Values from experiment

In the laboratory, NbN (cubic NbN III, Fm-3m, Z = 4, nitrogen-deficient, 11.8-12.4% N) shows a cell volume V of 84.55 Å³.
In the laboratory, Na2MgH8S2O12 (P21/c, Z = 2, diffraction) shows a cell volume V of 498.9 Å³.
In the laboratory, Ru7B3 (Ru7B3 type, P63mc, Z = 2) shows a cell volume V of 227.6 Å³.
In the laboratory, SrTl (Pm-3m, Z = 1, diffraction) shows a cell volume V of 65.16 Å³.
In the laboratory, C4H7NS2IBr (Cc, 64 atoms per cell, 293 K, diffraction) shows a cell volume V of 931.8 Å³.
In the laboratory, OsC4ClO4 (P212121, Z = 8, diffraction) shows a cell volume V of 1481 Å³.
According to lab measurements, PmOI (PbFCl type, P4/nmm, 6 atoms per cell) has a cell volume V of 146.9 Å³.
According to lab measurements, NaMgF3 (Pnma, Z = 4, 293 K, diffraction) has a cell volume V of 223.5 Å³.
According to lab measurements, C10H7N3 (P-1, 40 atoms per cell, 293 K, diffraction) has a cell volume V of 422.5 Å³.
According to lab measurements, C8H5F2IN3O (P-1, 40 atoms per cell, 293 K, diffraction) has a cell volume V of 498.2 Å³.
In the laboratory, Pb5(PO4)3Cl (pyromorphite, P63/m, Z = 2) shows a cell volume V of 634.8 Å³.
In the laboratory, Li3PO4 (Pnma, Z = 4, diffraction) shows a cell volume V of 315.3 Å³.